Calculated properties

r²SCAN predicts that the (112̄0) face of CoNiCu₂ [No. 187] (t_film = 3.7 Å) has a mean nearest-neighbor separation of 2.352 Å, a slab thickness d between the centres of the outermost atoms of 2.412 Å and a separation of the closest pair of atoms of 2.187 Å.

r²SCAN+rVV10 with HSE06 band edges predicts that an In dopant on a Cd site (In_Cd) in Ag₂CdSnSe₂S₂ [No. 42] (optimal growth conditions for forming the defect) has a formation energy with the Fermi level at midgap of 0.35 eV.

r²SCAN gives Ba₇In₁₀ [No. 166] an E_f of -0.58 eV per atom.

r²SCAN predicts that SrBO₂(OH) [No. 14] has an average Bader volume of Sr of 17.3 Å³, an average Bader volume of H of 1.4 Å³, an average Bader volume of B of 1.7 Å³ and an average Bader volume of O of 17.0 Å³.

r²SCAN+rVV10 predicts that Th₂CCl₃ [No. 12] has a minimum Th–C interatomic distance of 2.36 Å and a minimum Th–Cl interatomic distance of 2.86 Å.

r²SCAN with spin–orbit coupling gives CdSb₂ [No. 98] (remark: The undoped crystal's own electrons and holes change the coefficient by 10 μV/K or more up to 10¹⁸ per cm³ at 300 K, up to 10¹⁹ at 600 K and up to 10²⁰ at 900 K, and the second set's often at heavier doping and lower temperature too. Those values, of which some even have their sign reversed, hang on the gap, and on giving electrons and holes the same relaxation time. r2SCAN usually makes a gap too narrow. HSE06 gives these bands a gap of 0.34 eV) a number density of carriers of each sign without doping at 300 K of 2.3e+17 cm^-3, a number density of carriers of each sign without doping at 600 K of 3.7e+18 cm^-3 and a number density of carriers of each sign without doping at 900 K of 1.4e+19 cm^-3.

vdW-DF-cx gives Ba₄Y₃LuO₁₀ [No. 8] ((010) plane strained biaxially by -2%) a computed direct band gap of 2.629 eV.

r²SCAN+rVV10 gives Ta4MoOSe9 [R3m] a computed energy gap of 0.00 eV.

r²SCAN gives La₂Pt₄GaAl [No. 164] an optical dielectric constant (real part, 633 nm) of -3.2 and an optical dielectric constant (imaginary part, 633 nm) of 9.7.

r²SCAN gives LaLuO3 [R-3] (at 600 K) a lattice contribution to the thermal conductivity of 3.2 W/(m K), an isotopically pure lattice thermal conductivity of 3.2 W/(m K), a lattice thermal conductivity of a polycrystal with 100 nm grains of 2.4 W/(m K), a thermal diffusivity of the lattice of 1.3 mm²/s, a ρc_v of 2.55 MJ/(m³ K) and a heat-capacity-weighted anharmonic phonon linewidth as a percentage of frequency of 5.9.

HSE predicts that a random alloy of CuTiCoS₄ [No. 227] has a computed energy gap of 0.65 eV.

r²SCAN+U gives O'3-sodium nickel oxide a Vzz(Na) of -1.36 ×10²¹ V/m², a Na quadrupolar asymmetry parameter ηQ of 0.63, a modulus of the sodium nuclear quadrupole coupling e²Qq/h of 3.43 MHz, a maximum sodium nuclear quadrupole resonance (NQR) frequency of 1.82 MHz, a Vzz(Ni) of -3.47 ×10²¹ V/m² and a Ni quadrupolar asymmetry parameter ηQ of 0.41.

r²SCAN+rVV10 gives Al₂CTe [No. 122] an average volume per atom of 18.6 Å3/atom.

r²SCAN gives SrPdTeO6 [P312] (at 600 K) an intragrain lattice thermal conductivity along a for a grain size of 100 nm of 4.8 W/(m K), a κL along b in a single 100 nm grain of 4.8 W/(m K) and a κL along c in a single 100 nm grain of 1.8 W/(m K).

r²SCAN with HSE06 band edges predicts that a Pt₃In/indium arsenide (110) Schottky junction (remark: this method failed its lab check) has an n-type barrier height of -0.33 eV and a p-type barrier height of 0.58 eV.

r²SCAN predicts that Sr2TeSe5 [Cmm2] has a magnetic moment of 0.00 μB per atom.

HSE predicts that LaMnGe [No. 59] (udud magnetic order) has a maximum spin magnetic moment on a single atom of 3.903 μ_B. Experiment gives LaMnGe (P4/nmm) an ordered moment of 3.58 μB (for Mn, 2 K, neutron powder diffraction).

WC predicts that ZrNbAl [No. 139] has a density of states N(E) averaged over approximately EF ± 0.4 eV of 0.846 states/eV per atom.

r²SCAN+rVV10 gives Ag3HgCl6 [P21/c] a density of states at the Fermi energy including spin-orbit interaction of 0.56 per eV per atom.

r²SCAN+U and HSE06 gives orthorhombic gallium ferrite a second-order elastic constant C44 of 78.0 GPa, a second-order elastic constant C55 of 62.7 GPa and a second-order elastic constant C66 of 93.0 GPa.

r²SCAN+rVV10 predicts that CaLa₅Se₆ [No. 12] has a second-order elastic constant C11 of 119 GPa, a second-order elastic constant C12 of 38.9 GPa, a second-order elastic constant C13 of 57.4 GPa, a second-order elastic constant C22 of 119 GPa, a second-order elastic constant C23 of 57.8 GPa and a second-order elastic constant C33 of 99.1 GPa.

r²SCAN gives YFe₂Si₂ [No. 139] an unscreened free-carrier plasma energy ħω_p of 3.94 eV, a lowest principal unscreened plasma frequency of 3.49 eV, a lowest volume plasmon energy Ep of 16.87 eV, an αs (opaque sample) of 48 %, a visible light transmittance of a 10 nm film of 32 % and a hyperbolic spectral bandwidth Δ(ħω) of 0.00 eV.

r²SCAN predicts that Fe₇Ge [No. 229] has a magnetic moment of 2.26 μB per atom.

r²SCAN with HSE06 band edges gives a Ta antisite on the Te site (Ta_Te) in Ta₂O₃(TeO₃)₂ [No. 14] (Wyckoff 4e, x = 0.46, y = 0.06, z = 0.83) a zero-phonon line (ZPL) for hole capture at q = 0 of 3.14 eV, a dFC (hole capture, initial charge state 0) of 1.64 eV, a mean phonon energy ħω for hole capture at q = 0 of 47 meV, a classical nonradiative hole-trapping barrier (defect charge 0 before capture) of 0.34 eV, an Eem (radiative h⁺ capture, initial charge 0) of 1.50 eV and an emission FWHM at 300 K for hole capture in charge state 0 of 0.77 eV.

r²SCAN predicts that Ta8Co2AlGa [P422] (-2% biaxial strain in the (001) plane) has an average volume per atom of 15.8 Å3/atom.

r²SCAN gives the (111) face of TiBi₂ [No. 70] (top layer Bi, then 2 Bi) an E_vac − EF of 4.26 eV.

HSE predicts that Tl₃CdNp₂O₉ [No. 164] has a computed energy gap of 1.72 eV.

r²SCAN gives Sr3H5Br [Cmcm] an energy above the convex hull of 22 meV per atom, a cohesion energy of 3.01 eV per atom and a density of 3.71 g/cc.

r²SCAN+rVV10 gives Mn₃RuGaSb₅ [No. 160] an average volume per atom of 22.6 Å3/atom.

GGA-PBEsol gives Sr₂Bi₃ [No. 71] a lowest q = 0 optical phonon frequency ν_opt (minus sign if imaginary) of 38.18 cm⁻¹.

r²SCAN predicts that Au₂ZnAl [No. 99] has an Au 5d orbital occupancy per atom of 9.7, an occupied Au 5d band centre relative to EF of -5.22 eV, a Zn 3d orbital occupancy per atom of 10, an occupied Zn 3d band centre relative to EF of -7.59 eV, an Al 3p orbital occupancy per atom of 2.5 and an occupied Al 3p band centre relative to EF of -4.36 eV.

HSE06+D3 gives B₄Se₄Cl₃F [No. 38] an avg. NN distance (Cl) of 1.719 Å.